{"formula": "FeGa2Se4", "sg": "I-4", "xc": "r2SCAN", "theoretical lowest direct bandgap [eV]": 0.80}
{"formula": "Rb2HgGeSe4", "sg": "No. 82", "xc": "PBEsol", "cell volume per atom [Å³/atom]": 32}
{"formula": "LiBaBiI3Cl3", "sg": "No. 1", "xc": "r2SCAN", "cell volume per atom [Å³/atom]": 36}
{"formula": "AsP", "sg": "P2/m", "xc": "r²SCAN+rVV10", "lightness (L*)": 70, "color coordinate a*": 2, "b*": -3, "C*_ab": 4}
{"formula": "Ni7Sn", "sg": "No. 225", "xc": "r2SCAN", "mean Ni Bader volume [Å3]": 11.3, "mean Sn Bader volume [Å3]": 13.9}
{"formula": "AlAsO4", "sg": "Cmmm", "xc": "PBEsol", "cell volume per atom [Å³/atom]": 9, "measured": "AlAsO4 (P3121): volume = 13.68 Å³/atom (diffraction)"}
{"formula": "BiRhBr6", "sg": "No. 5", "case": "atomically thin sheet, 1 layer", "xc": "LDA", "remark": "doubtful", "hole effective mass (harmonic mean over directions) [mₑ]": 4.195}
{"formula": "gadolinium cuprate", "sg": "No. 64", "xc": "r2SCAN", "effective electron mass in the b direction [mₑ]": 0.75, "effective electron mass in the c direction [mₑ]": 0.75}
{"formula": "Y2PdGa", "sg": "No. 11", "xc": "r2SCAN", "magnitude of the Ga quadrupole coupling constant [MHz]": 21.9, "highest nuclear quadrupole resonance frequency of gallium [MHz]": 11.6}
{"formula": "α-Cu3V2O8", "sg": "P-1", "xc": "r²SCAN+rVV10", "largest atom-resolved magnetic moment [μB]": 0.67, "net magnetization [T]": 0.00, "magnetic energy difference ΔE = E_other − E_FM (lowest-energy other order) [meV per magnetic atom]": -10}
{"formula": "CdIn7P4As3Sb", "sg": "P1", "case": "close pair", "xc": "r2SCAN", "remark": "doubtful: the cells may differ in a second way, such as a distortion that only some of them made, so their differences needn't come from the stated change", "pair binding energy (negative = bound) [eV]": 0.354}
{"formula": "Cu2CdSiSe3S", "sg": "No. 8", "case": "F substitutional on Se, site 2a at 0.64 0 0.22", "xc": "r²SCAN with HSE06 band edges", "unpaired-electron count n_unp at a net charge of +1": 0.00, "unpaired-electron count n_unp at a net charge of 0": 1}
{"formula": "IrGe", "sg": "No. 62", "xc": "optB88-vdW", "a-axis lattice constant [angstrom]": 5.601, "lattice constant b [angstrom]": 3.649, "c-axis lattice parameter [angstrom]": 6.322, "measured": "a = 5.605, b = 3.484, c = 6.296 Å (orthorhombic MnP-type, Pnma setting, single crystal X-ray diffraction, on the paper's own axes)"}
{"formula": "amorphous La0.6Ti0.25Zr0.1Ta0.05O1.725", "xc": "r²SCAN+rVV10", "remark": "a learned potential made the glass", "Cahill-Pohl minimum thermal conductivity at room temperature [W/m·K]": 0.80, "κ_min (Cahill-Pohl, high-T limit) [W/m·K]": 0.87, "compressional wave velocity [km s⁻¹]": 4.74, "shear wave speed [km s⁻¹]": 2.36}
{"formula": "tetragonal TaBO4 (110)/hexagonal BeO (10-10) junction", "xc": "r²SCAN+rVV10", "separation work [J m⁻²]": 0.565, "shortest nearest-neighbor distance across the interface [angstrom]": 1.87, "potential step due to the interface dipole [eV]": -1.47}
{"formula": "chromium(III) fluoride", "sg": "No. 127", "xc": "HSE06", "electronic contribution to the dielectric constant": 2.40, "index of refraction (n)": 1.55, "birefringence δ": 0.002, "sub-bandgap reflectance": 0.046, "electronic dipole polarizability [Å³ per formula unit]": 3.98, "measured": "CrF3 (R-3c): refractive index = 1.568 (at 589 nm, in the basal plane)"}
{"formula": "LaMn2GeP", "sg": "No. 107", "case": "XPS La 3d signal, reference: fcc lanthanum, in space group 225", "xc": "r2SCAN", "initial-state BE shift [eV]": -0.15}
{"formula": "Am2Hf2O7", "sg": "No. 227", "xc": "r²SCAN shifted to the HSE06 gap", "direct absorption onset at α = 10 μm⁻¹ [eV]": 3.25, "direct absorption coefficient at 589 nm [per μm]": 0.00, "theoretical maximum power conversion efficiency of a 0.5 μm thick solar cell from direct absorption [%]": 3.3}
{"formula": "Ba2RhN2", "sg": "No. 139", "xc": "r2SCAN", "modulus of elasticity in shear [GPa]": 22.4, "Young modulus [GPa]": 60.0, "Poisson's ratio ν": 0.34, "theoretical density [g/cm3]": 6.01, "hydrostatic bulk modulus [GPa]": 62.3, "universal anisotropy index A^U": 1.3}
{"formula": "WS2", "sg": "P63/mmc", "case": "V migration by the interstitial mechanism, bulk 2H, charge +2, unpaired electrons: 3", "xc": "r2SCAN", "remark": "r2SCAN's barrier changed by -0.15 eV from the smaller supercell to the larger, so it may not be converged in the cell's size", "barrier to migration along the (0 0 1) plane [eV]": 1.35}
{"formula": "Ca2C3", "sg": "No. 43", "xc": "r²SCAN shifted to the HSE06 gap", "theoretical offset of the absorption onset above the band gap [eV]": 0.12, "direct absorption onset at α = 10 μm⁻¹ [eV]": 2.19, "theoretical maximum power conversion efficiency of a 0.5 μm thick solar cell from direct absorption [%]": 23.0}
{"formula": "CsAg3Hg2SnAs4Se12", "sg": "No. 1", "xc": "r²SCAN+rVV10", "net magnetic moment μ [Bohr magnetons per atom]": 0.0}
{"formula": "SnZr3STe7", "sg": "No. 156", "case": "-3.6% biaxial strain in the (0001) plane, other dimensions held", "xc": "r²SCAN+rVV10", "N(E) within ~0.4 eV of E_F [states/eV per atom]": 0.325, "strain-induced change in total energy [meV/atom]": 28.00, "average in-plane stress (σ_xx + σ_yy)/2 (tensile > 0) [GPa]": -4.158}
{"formula": "BaAg2SnS2Se2(1 0 0)", "sg": "No. 5", "case": "4.1 Å film", "xc": "vdW-DF-C09", "surface electron affinity (EA) [eV]": 3.7}
{"formula": "Hf6Sn2As", "sg": "No. 189", "xc": "r2SCAN", "Im ε_inter at ħω = 3 eV": 11, "Im ε_inter at ħω = 5 eV": 8.8}
{"formula": "CaPt2Al2", "sg": "No. 139", "xc": "r2SCAN", "minimum Pt–Al interatomic distance [angstrom]": 2.51, "minimum Ca–Pt interatomic distance [angstrom]": 3.19}
{"formula": "perite PbBiO2Cl", "xc": "HSE06", "theoretical lowest direct bandgap [eV]": 3.02, "measured": "optical gap = 2.45 eV (at an unstated temperature, by diffuse reflectance, on a powder)"}
{"formula": "Ca2Pt3O8", "sg": "No. 166", "case": "holes", "xc": "r²SCAN + SOC", "remark": "The undoped crystal's own electrons and holes change the coefficient by 10 μV/K or more up to 10¹⁸ per cm³ at 900 K, and the second set's often at heavier doping and lower temperature too. Those values hang on the gap, and on giving electrons and holes the same relaxation time. r2SCAN usually makes a gap too narrow. HSE06 gives these bands a gap of 2.98 eV", "(PF/τ)_max (300 K) [×10¹⁰ W/(m K² s)]": 6.4, "(PF/τ)_max (600 K) [×10¹⁰ W/(m K² s)]": 11, "(PF/τ)_max (900 K) [×10¹⁰ W/(m K² s)]": 12}
{"formula": "Li2LuO6Br", "sg": "No. 148", "case": "at 8 GPa", "xc": "vdW-DF2", "theoretical E_g [eV]": 0.6}
{"formula": "Cu2Cr3SbS8", "sg": "No. 166", "case": "Ag substitutional on Cu, 1 in 4", "xc": "SevenNet-l3i5 (machine-learned potential)", "substitution energy E_sub [eV]": 0.5}
{"formula": "C4H6N4O4", "sg": "No. 2", "xc": "r²SCAN+rVV10", "E(VB) − E(VB−1) [eV]": 0.01}
{"formula": "HfTiN2", "sg": "No. 194", "xc": "r2SCAN", "DOS at the Fermi level [per eV per atom]": 0.034}